First-principles data

1. ordered Sr0.5Ca0.5 (space group P4/mmm): GGA-PBEsol volume 46.0 Å³/atom
2. ordered Sc0.5In0.5N (space group P4/mmm), (001)-plane biaxial strain: -2%: GGA-PBEsol volume 11.6 Å³/atom
3. cubic SrCl2, uniaxial strain ∥ [111]: -4.5%: PET-OMat-S (machine-learned potential) volume 28.8 Å³/atom; vs observed: unstrained SrCl2 (Fm-3m): volume = 28.30 Å³/atom (diffraction)
4. hexagonal NiTe: SevenNet-0 (machine-learned potential) volume 18.5 Å³/atom; vs observed: volume = 18.15 Å³/atom (diffraction)